Calculated properties

## PbTaSbO₆ (space group P-31c, trigonal)
r2SCAN results
hole mass (in the ab plane): 0.89 m_e
hole mass (along c): 0.52 m_e

## Co2ZnSi (space group P4/mmm)
r2SCAN results
elastic constant (C11): 346 GPa
elastic constant (C12): 134 GPa
elastic constant (C13): 149 GPa
elastic constant (C33): 238 GPa
elastic constant (C44): 139 GPa
elastic constant (C66): 121 GPa

## CaAuSi (space group P6₃/mmc, hexagonal)
r2SCAN results
net magnetic moment: 0.10 μB/atom

## NaTl₃Cu₄Te₂O₁₂ (space group C2/m, monoclinic)
r2SCAN+U results
largest spin moment within a sphere: 0.68 μB
best other order less best altermagnet: -1.9 meV per magnetic atom

## La₃MnGa₃Ge₂ (space group P-62m, hexagonal)
r2SCAN with spin–orbit coupling results
magnetic anisotropy constant: 0.11 MJ/m³
magnetic anisotropy energy: 0.14 meV per magnetic atom

## LaZn₅/Ga₂AsP (001) Schottky junction
r2SCAN results
interface energy: 0.16 J/m²

## Fe₂P₅O₁₅ (space group Pc, monoclinic)
r2SCAN+U results
nearest neighbours (P–O): 1.47 Å
nearest neighbours (Fe–O): 1.96 Å

## ordered Lu₂Hf₀.₅Zr₀.₅N₃ (space group C2/m, monoclinic)
r2SCAN results
volume: 12.7 Å³/atom

## InAl₂As₃ (space group Cc, monoclinic), H in an interstitial position, at the defect's most favorable μ limit
r2SCAN+rVV10 with HSE06 band edges results
formation energy with Fermi level in mid gap: 1.93 eV

## RhBi4Te (space group C2/c)
r2SCAN+rVV10 results
states at Fermi level with spin-orbit coupling: 0.47 per eV per atom

## AgZn7Al12 (space group R-3)
r2SCAN results
field gradient Vzz (Ag): 4.95 ×10²¹ V/m²
field gradient's asymmetry (Ag): 0.00

## GeTe (space group P6₃mc, hexagonal)
r2SCAN+rVV10 results
volume: 33.7 Å³/atom
expt.: GeTe (Fm-3m): volume = 27.16 Å³/atom (diffraction)

## SiO2 (space group P3221), Au migration by the interstitial mechanism, α-quartz, charge +1
r2SCAN results
migration barrier (along [0 0 1]): 0.33 eV
upper bound on the migration barrier (in all three dimensions): 1.09 eV

## SnI2 (space group C2/m), (100) surface, ending in I over I and Sn, from the bulk band edges
HSE06 results
surface electron affinity: 3.83 eV

## Sc₂Sn₂O₇ (space group Fd-3m, cubic)
r2SCAN0 results
calculated smallest direct gap: 5.684 eV

## Bi₂Pd₃RhO₈ (space group P-1, triclinic)
r2SCAN results
unscreened plasma energy of free electrons: 2.15 eV
least unscreened plasma energy over polarisations: 0.73 eV
sunlight absorbed by an opaque piece: 69 %
daylight through a 10 nm film: 56 %
width of hyperbolic range: 0.78 eV
mean interband ε2 from 800 to 2500 nm: 2.7

## ordered Ta₂Ga₀.₅Al₀.₅ (space group P4/mcc, tetragonal)
r2SCAN results
absorption of a small sphere in water (400 to 700 nm): 12 μm²/μm³
absorption of a small sphere in water (700 to 1350 nm): 4.6 μm²/μm³

## Zn2SSe (space group P1), neutral Se-on-S antisite (site 2 of 3), 36-atom cell
r2SCAN results
mean outward shift of the defect site's first shell of neighbours: 0.087 Å
largest shift of a host atom: 0.093 Å

## BaPr₂CuO₅ (space group P4/mbm, tetragonal)
r2SCAN results
remark: 4f levels left out; 4f moments left out
gap slope with pressure: 5.5 meV/GPa
calculated gap slope with log volume: -0.72 eV
calculated least direct gap slope with log volume: 1.22 eV
log moment slope with log volume: 0.10
hydrostatic bulk modulus: 131 GPa

## Tl₄InSbCl₁₂ (space group P4/mmm, tetragonal)
r2SCAN+rVV10 results
field gradient Vzz (Sb): 1.53 ×10²¹ V/m²
field gradient's asymmetry (Sb): 0.00
quadrupole coupling size (Sb): 20.1 MHz
highest NQR line (Sb): 6.04 MHz

## matlockite-type PbBrF
r2SCAN results
rms displacement at 298 K (Pb, c): 0.152 Å
rms displacement at 298 K (Pb, perpendicular to c): 0.128 Å
rms displacement at 298 K (Br, c): 0.135 Å
rms displacement at 298 K (Br, perpendicular to c): 0.123 Å
rms displacement at 298 K (F, c): 0.131 Å
rms displacement at 298 K (F, perpendicular to c): 0.125 Å

## cubic Si₃N₄
the Bethe-Salpeter equation for an X-ray absorption spectrum (on r2SCAN's bands) results
cross-section at the first peak of the N K edge by the Bethe-Salpeter equation: 1.42 Mb

## Sr3SnS4 (space group Pmm2)
r2SCAN results
powder d: 162 pm/V
largest d with pump and harmonic polarised alike: 288 pm/V
Miller ratio: 0.891 pm/V

## Pt₂RhAl (space group Fmmm, orthorhombic)
r2SCAN results
plasma frequency: 3.58 eV
rms Fermi velocity: 3.52 ×10⁵ m/s
resistivity times mean free path: 14.9 ×10⁻¹⁶ Ω m²
lowest plasma frequency: 3.35 eV
highest plasma frequency: 3.92 eV
resistivity times mean free path along best axis: 13.6 ×10⁻¹⁶ Ω m²